NiHf2B2 (space group Cmmm) | DFT (r2SCAN) | cell volume per atom: 12.3 A^3/atom
cubic RhLiO2 | r²SCAN+rVV10 | cell volume per atom: 9.4 A^3/atom
NbCuO3 (space group C2/m) | r²SCAN+U+rVV10 | cell volume per atom: 13.3 A^3/atom; vs measured: volume 13.54 Å³/atom (diffraction)
Cr2MoB4 (space group Immm) | DFT (r2SCAN) | cell volume per atom: 8.7 A^3/atom
CuGeSb (space group P2_13) | PET-OMAD-S (machine-learned potential) | cell volume per atom: 19.0 A^3/atom
WScC (space group Imma) | DFT-PBEsol | cell volume per atom: 14.1 A^3/atom
CaBiO2I (space group I4mm) | DFT-PBEsol | cell volume per atom: 20.8 A^3/atom
Cu18Mg4LaBa (space group P-6m2) | DFT (r2SCAN) | cell volume per atom: 15.0 A^3/atom
AgCuPO4 (space group Pbca) | DFT (r2SCAN) | cell volume per atom: 12.1 A^3/atom; vs measured: volume 12.03 Å³/atom (diffraction)
Zr6ZnSn (space group Pm-3) | DFT (r2SCAN) | cell volume per atom: 21.6 A^3/atom
Y5N3O3 (space group Pmm2) | DFT-PBEsol | cell volume per atom: 19.7 A^3/atom
triclinic CuWO4 (space group P-1) | PET-OMat-S (machine-learned potential) | cell volume per atom: 11.8 A^3/atom; vs measured: volume 11.02 Å³/atom (diffraction)